Computed values

Crystal; Symmetry; System; experiment; Theory; Remark; Result
CdZnMg4S6; C2/m; -; -; DFT-PBEsol; -; mean S-site bond distance (CN = 6) 2.600 Å
Bi2ZnCa2; Cmc21; n-type conduction; -; r2SCAN+SOC; The undoped crystal's own electrons and holes change the coefficient by 10 μV/K or more up to 10²⁰ per cm³ at 300 K, up to 10²⁰ at 600 K and up to 10²⁰ at 900 K, and the second set's often at heavier doping and lower temperature too. Those values hang on the overlap, and on giving electrons and holes the same relaxation time. r2SCAN can close a real gap. HSE06 gives these bands no gap; "Seebeck coefficient at 600 K and a carrier concentration of 1e+18 cm⁻³ -21 uV/K; Seebeck coefficient at 600 K and a carrier concentration of 1e+19 cm⁻³ -28 uV/K; Seebeck coefficient at 600 K and a carrier concentration of 1e+20 cm⁻³ -73 uV/K; Seebeck coefficient at 600 K and a carrier concentration of 1e+21 cm⁻³ -45 uV/K"
CdDy2Te4; Fd-3m; -; -; r2SCAN+rVV10; -; "average on-site force constant of Dy 102 N/m; average on-site force constant of Cd 69 N/m; average on-site force constant of Te 89 N/m"
In2Pb2S3Po2; P-3m1; -; -; HISS; -; computed minimum direct energy gap 0.409 eV
Rb2P3 (001) on InSb (100); -; -; -; r2SCAN+rVV10 with HSE06 band edges; -; "valence-band offset (Rb2P3 minus InSb) -0.40 eV; conduction-band offset (Rb2P3 minus InSb) 0.87 eV"
Ba3Ga2Sb4; C2/m; -; -; HSE06+SOC; -; "thermopower S (undoped, best-conducting direction, 300 K) -26 uV/K; thermopower S (undoped, best-conducting direction, 600 K) -29 uV/K; thermopower S (undoped, best-conducting direction, 900 K) -32 uV/K; S (undoped, second-best conducting axis, 300 K) 17 uV/K; S (undoped, second-best conducting axis, 600 K) 38 uV/K; S (undoped, second-best conducting axis, 900 K) 54 uV/K"
CoPS; Pbca; at 300 K; -; DFT (r2SCAN); -; "median MFP of heat-carrying phonons 72 nm; median group velocity of heat-carrying phonons 4.3 km s⁻¹; thermal-conductivity-weighted median phonon lifetime 19 ps"
LiFe(PO4)(OH); P-1; -; -; r2SCAN+U; -; "bulk-to-shear modulus ratio 1.52; v_l 7.33 km s⁻¹; speed of sound (transverse waves) 4.33 km s⁻¹; average elastic wave velocity v_m 4.80 km s⁻¹; θ_Debye 669 K; κ_L,min 2.0 W/m·K"
Ga4P2AsSb; P3m1; -; -; SevenNet-l3i5 (machine-learned potential); -; "arithmetic mean of the Voigt and Reuss shear moduli 29.66 GPa; E_VRH 76.13 GPa; C11 101.2 GPa; C12 41.39 GPa; C13 33.24 GPa; C33 108.5 GPa"
bulk Janus 3R-MoSeS; -; -; MoSeS (P3m1): optical gap = 1.78 eV (film, 1 layer, 0 K, photoluminescence of the neutral exciton); hybrid DFT (HSE06); -; "computed direct band gap 2.02 eV; computed band gap with SOC 1.35 eV"
Ca5B3O9F; Cm; vacancy on the boron sublattice, site 2a at 0.35 0 0.68; -; r2SCAN with HSE06 band edges; -; "(2-/3-) level relative to the valence band maximum 3.96 eV; (2-/3-) level's depth below the conduction band minimum 2.08 eV"
MgHfPd2Bi2; I-42d; holes; -; HSE06+SOC; -; "Seebeck coefficient at 300 K and a carrier concentration of 1e+18 cm⁻³ 43 uV/K; Seebeck coefficient at 300 K and a carrier concentration of 1e+19 cm⁻³ 85 uV/K; Seebeck coefficient at 300 K and a carrier concentration of 1e+20 cm⁻³ 72 uV/K; Seebeck coefficient at 300 K and a carrier concentration of 1e+21 cm⁻³ 26 uV/K"
CuLa2KS4; Cmcm; -; -; r2SCAN+rVV10; -; "K 3p orbital occupancy per atom 6.0; mean energy of the filled potassium 3p states measured from the valence band edge -13.42 eV; La 5d orbital occupancy per atom 1.8; La 4f orbital occupancy per atom 0.2; mean energy of the filled lanthanum 4f states measured from the valence band edge -1.67 eV; Cu 3d orbital occupancy per atom 9.7"
ZnCuRhHf; I-4m2; -; -; DFT (r2SCAN); -; "Hf–Cu nearest-neighbor distance 2.73 Å; Hf–Rh nearest-neighbor distance 2.73 Å; Rh–Zn nearest-neighbor distance 2.73 Å"
Sr8As3PBr4; R-3m; -; -; r2SCAN+rVV10; -; E_f -1.84 eV atom⁻¹
Co2IrNb; Amm2; +2% uniaxial strain along [010]; -; DFT (r2SCAN); -; cell volume per atom 13.1 Å3/atom